Formula  Symmetry  Case  Theory  Remark  Calculated bandgap [eV]  expt.
Sc6TeSe2S3  C2/m, No. 12  -  r²SCAN  -  0.00  -
BaB2TiO6  R-3, No. 148  fixed BaB2HfO6 cell  WC  -  2.14  -
InPSe2S2  C2, No. 5  -  r2SCAN+rVV10  -  2.10  -
NaCl-type calcium monoselenide  -  -  HSE06+D3  -  2.86  band gap = 3.85 eV (NaCl type, single crystal, 2 K, indirect, X conduction band to Gamma valence band)
ordered W1.5Mo1.5Pt  P-4m2, No. 115  -  HSE  -  0.00  -
intermetallic BaMg2Au (001) surface  Cmcm, No. 63  8.4-Å-thick slab  r²SCAN  -  0.00  -
Rh2In2Sn  -  (10-10) film, about 8 Å thick (on the ordered crystal's own axes), with Al for the outermost In  SOGGA  -  0.00  -
BiCuMgS3  P21/m  -  HSE  -  1.31  -
Sr2CoWO6 (strontium cobalt tungstate)  Fm-3m, No. 225  fixed Ba2CoWO6 cell  r²SCAN  -  0.00  -
NaGe3P3  Pmc21  on the r2SCAN structure  LC-ωPBE  -  6.14  band gap = 2.06 eV (powder, diffuse reflectance)
La6RuIrAu2  P21/c  -  r²SCAN  -  0.00  -
nickel rhodium fluoride (NiRhF6)  P-31c, No. 163  -  r²SCAN  -  0.27  -
CuCm2O4  I4/mmm, No. 139  -  r²SCAN  -  0.00  -
ZnSnF6 (zinc hexafluorostannate)  R-3, No. 148  -  r2SCAN+rVV10  -  4.61  -
Li4PbFeO6  C2  -  HSE  -  1.70  -
cesium hafnium sulfide (Cs2HfS3)  Cmcm, No. 63  -  HSE  -  2.93  -
osmium gallium chloride (OsGaCl6)  R-3m, No. 166  -  r2SCAN+rVV10  not the ground state; doubtful: the run may have ended in a false, metastable or unconverged electronic or spin state  0.00  -
NaTl3Tc2O8  C2/m  -  HSE  -  1.20  -
C14H8N4S6  P-1, No. 2  -  HSE  -  1.26  -
intermetallic BaPdAgBi2  P4/nmm, No. 129  -  vdW-DF-cx  -  0.00  -
nickel germanide (Ni5Ge)  Cmmm, No. 65  (010) surface plane, 15.5-Å-thick slab  HSE  -  0.00  -
MgBa3Si2O8  P-3, No. 147  -  HSE  -  6.61  -
W3Rh5  Amm2  at 4.5 GPa  optB88-vdW  -  0.00  -
lithium titanium nitride (Li2TiN2)  P-3m1, No. 164  -  HSE  -  1.90  -